{"compound": "Sr3Ga2O6 (101) surface", "space_group": "I4/mmm, #139", "system": "top layer GaO, then O, from the bulk band edges", "method": "r2SCAN meta-GGA", "conduction band minimum below the vacuum level [eV]": 3.0}
{"compound": "NpHS", "space_group": "P-6m2", "method": "r2SCAN meta-GGA", "electron DOS effective mass [mₑ]": 0.35, "effective density of states in the conduction band at 300 K [cm⁻³]": 5.3e+18, "energy separation to the next conduction band of the same spin [eV]": 0.62, "m_h* [mₑ]": 0.96, "hole density-of-states effective mass [mₑ]": 1.9, "valence band effective density of states N_v at 300 K [cm⁻³]": 6.8e+19}
{"compound": "Cmcm TiSi2(001) on Fm-3m Na2Se(111)", "method": "r2SCAN+rVV10", "minimum distance across the interface d_min [angstrom]": 2.82, "interface dipole barrier [eV]": 1.44}
{"compound": "BiMnRuO6", "space_group": "P42nm, #102", "method": "r2SCAN+U", "magnetization M [Bohr magnetons per atom]": 0.2}
{"compound": "NaYbSe2", "space_group": "P63/mmc", "method": "r2SCAN+rVV10", "volume [Å³/atom]": 25, "measured": "NaYbSe2 (R-3m): volume = 24.67 Å³/atom (298 K, diffraction)"}
{"compound": "Nd2CoRuSi2", "space_group": "P-4m2", "method": "r2SCAN meta-GGA", "ρ_calc [g/cm3]": 7.11, "energy relative to the most stable decomposition products [meV/atom]": 4, "DOS(E_F) [per eV per atom]": 0.45}
{"compound": "WAlSi", "space_group": "Fdd2, #43", "method": "r2SCAN meta-GGA", "modulus of rigidity [GPa]": 121, "Young's modulus E [GPa]": 303}
{"compound": "C2H8N6NiS2", "space_group": "P21/c", "system": "at 2 GPa", "method": "MGGAC", "computed electronic band gap [eV]": 2.1}
{"compound": "LiNdTi2O6", "space_group": "Pmc21, #26", "method": "derived from the Bethe-Salpeter equation (on r2SCAN's bands, from G0W0's gap), with any spin-orbit correction", "lowest bright exciton energy (incl. any SOC shift) [eV]": 4.50}
{"compound": "C4H8Li2N8O10", "space_group": "P-1", "method": "r2SCAN + SOC", "SOC-induced valence-band spin splitting [meV]": 0.00, "k-linear spin-splitting coefficient of the valence band [eV Å]": 0.00, "spin splitting of the conduction band [meV]": 0.00, "conduction band spin splitting parameter α_c [eV Å]": 0.00}
{"compound": "MgScAu2Si2", "space_group": "P-6m2, #187", "method": "HSE06 hybrid DFT", "lowest optical phonon frequency at Γ (imaginary shown as negative) [1/cm]": 77.28}
{"compound": "La2Fe3Ga9", "space_group": "Cmcm, #63", "system": "double counting: fixed, bands: r2scan, kelvin: 600", "method": "r2SCAN+DMFT at 600 K with a fixed double counting", "spectral weight on magnetic ions normalised to the total at the poorer edge of the DMFT energy gap, assigned 0 if there is no gap or a broad band sets it [%]": 0.00}